A vanadium-for-As substitution in CsCdAsSe$_{3}$ in P2$_{1}$/c, No. 14 was studied in r2SCAN+rVV10 with HSE06 band edges, where its unpaired electron count at charge +2 equals 0.00, its unpaired electron count at charge +1 equals 1, its unpaired electron count at charge 0 equals 2 and its unpaired electron count at charge -2 equals 2.

Within DFT (r2SCAN), the 193Ir Mössbauer spectrum of Al₂Co₂Ir₂MnZr in P4̄m2, No. 115 is found to have a chemical isomer shift of Ir relative to iridium metal of 0.88 mm/s.

BHSe in C2/m, No. 12 was studied in r2SCAN+rVV10, where its hull distance equals 67 meV atom⁻¹, its energy of cohesion equals 3.87 eV atom⁻¹ and its density equals 3.42 g/cm3.

NaAuUTe$_{3}$ in Cmcm, No. 63 was studied in hybrid DFT (HSE06), where its theoretical lowest direct bandgap equals 1.30 eV.

Within r2SCAN+rVV10, Cs$_{2}$MnRhS$_{4}$ in C2/c, No. 15 is found to have a theoretical lowest direct bandgap of 0.28 eV.

Within PET-OMAD-S (machine-learned potential), Cd$_{2}$HgAsI$_{3}$ in Pm, No. 6 is found to have an arithmetic mean of the Voigt and Reuss shear moduli of 6.43 GPa, an E$_{VRH}$ of 16.85 GPa, a Poisson's ratio (Voigt–Reuss–Hill average) of 0.311, a polycrystalline longitudinal sound velocity of 2.044 km/s, a S-wave velocity of the polycrystalline material of 1.071 km/s and a θ$_{D}$ from the mean sound velocity of 106.7 K.

Within DFT (r2SCAN), Nb$_{2}$Ga in I4/mmm, No. 139 is found to have a lowest ω$_{opt}$(Γ) (< 0 if imaginary) of 180.2 1/cm.

Within hybrid DFT (HSE06), a Mo-for-Al substitution in glassy O$_{62.5}$Al$_{25}$Hf$_{12.5}$ (average over sites) (remark: this method failed its lab check; a learned potential made the glass) is found to have an ε(-1/0) − E$_{v}$ of 4.31 eV and an E$_{c}$ − ε(-1/0) of 1.42 eV.

Sc$_{3}$PtIn$_{2}$ in Cmmm, No. 65 was studied in DFT (r2SCAN), where its interband part of Im ε(ω) at a photon energy of 0.5 eV equals 41, its interband part of Im ε(ω) at a photon energy of 0.75 eV equals 33, its interband part of Im ε(ω) at a photon energy of 1 eV equals 30, its interband part of Im ε(ω) at a photon energy of 1.25 eV equals 26, its interband part of Im ε(ω) at a photon energy of 1.5 eV equals 23 and its interband part of Im ε(ω) at a photon energy of 2 eV equals 18.

Y$_{2}$Pd$_{3}$Pt$_{3}$ in Pmmm, No. 47 was studied in DFT (r2SCAN), where its ΔH$_{f}$ equals -1.0 eV atom⁻¹.

Within r2SCAN+rVV10, SrCoGe$_{3}$ in I4mm, No. 107 is found to have a rigidity modulus of 48 GPa and a Young's modulus of 121 GPa.

Fe$_{4}$Co$_{8}$AlSi$_{3}$ in R$\bar{3}$m, No. 166 was studied in DFT (r2SCAN), where its C$_{11}$ equals 415 GPa, its C$_{12}$ equals 145 GPa, its C$_{13}$ equals 118 GPa, its C$_{33}$ equals 445 GPa, its C$_{44}$ equals 109 GPa and its C$_{14}$ equals 36.2 GPa.

Within r2SCAN+U, VO2(M1) in P21/c is found to have a compression modulus of 197 GPa. In experiments on VO2 (P21/c), the bulk modulus is 213 GPa (monoclinic M1, 300 K, high-pressure powder XRD).

Mn$_{5}$As in Cmmm, No. 65 was studied in DFT (r2SCAN), where its atomic volume equals 14 Å^3/atom.

a Rh$_{2}$S$_{3}$(010) slab in Pbcn, No. 60 (film 11.9 angstroms in thickness) was studied in DFT (r2SCAN), where its surface energy equals 1.2 J/m².

Within DFT (r2SCAN), YAgSe2 in P-421m (at 300 K) is found to have a cubic anharmonic force as a percentage of the harmonic force at classical thermal displacements of 23, a percent 4-phonon contribution to τ⁻¹ of heat-carrying phonons of 15 and a percentage contribution of tunneling to thermal conductivity of 13.

Within DFT (r2SCAN), Ba$_{2}$Pt$_{2}$Al in C2/c, No. 15 is found to have a spectral extent of optical hyperbolicity of 0.00 eV and an average interband ε₂ between 800 and 2500 nm of 39.

Sm3OsO7 in Cmcm was studied in r2SCAN shifted to the HSE06 gap, where its refractive index n (λ → ∞) equals 2.22, its high-frequency dielectric constant ε$_{∞}$ equals 4.91, its refractive index at 589 nm equals 2.35, its long-wavelength birefringence equals 0.101, its birefringence at a wavelength of 589 nm equals 0.214 and its photon energy hν at the 1 per micron onset of direct absorption equals 2.64 eV.

NiTi$_{2}$(PO$_{4}$)$_{3}$ in R$\bar{3}$c, No. 167 was studied in hybrid DFT (HSE06), where its theoretical energy gap equals 0.5 eV.

Zr6MnPb2 in P-62m was studied in DFT (LDA), where its ΔH$_{f}$ equals -0.2 eV atom⁻¹.

Y$_{2}$BiO$_{2}$ in I4/mmm, No. 139 (at 300 kelvin) was studied in DFT (r2SCAN) (remark: metallic, and in good metals electrons carry most of the heat; the lattice part leaves out scattering by electrons, so may be too high), where its lattice thermal conductivity equals 4.1 W/m-K, its isotopically pure κ$_{ph}$ equals 4.2 W/m-K, its lattice thermal conductivity κ$_{L}$ for 100 nm grains equals 3.7 W/m-K, its lattice thermal diffusivity equals 2.4 mm²/s, its constant-volume volumetric heat capacity ρc_v equals 1.75 MJ/(m³ K) and its heat-capacity-weighted anharmonic linewidth-to-frequency ratio in percent equals 2.6.

Y$_{5}$AsSe$_{5}$ in C2/m, No. 12 was studied in r2SCAN+rVV10, where its spectral extent of optical hyperbolicity equals 0.00 eV and its average interband ε₂ between 800 and 2500 nm equals 4.3.

Within r2SCAN+U shifted to the HSE06 gap, NiAl$_{2}$O$_{4}$ in Imma, No. 74 is found to have a refractive index n (λ → ∞) of 1.78, a high-frequency dielectric constant ε$_{∞}$ of 3.18, a refractive index at 589 nm of 1.80, a long-wavelength birefringence of 0.004, a birefringence at a wavelength of 589 nm of 0.005 and an Abbe value of 49. In experiments on NiAl2O4 (Fd-3m), the refractive index is 1.875 (at 589 nm).

a Ba$_{7}$Ga$_{4}$Sb$_{9}$(100) slab in Pmmn, No. 59 (terminated by 2 Sb over 2 Ba and, on the other side, terminated by Ga over Ba$_{3}$Ga$_{2}$Sb$_{5}$) was studied in r2SCAN+rVV10, where its average surface formation energy equals 0.77 J/m² and its tensile surface stress averaged over both faces and all in-plane directions equals 1.0 N/m.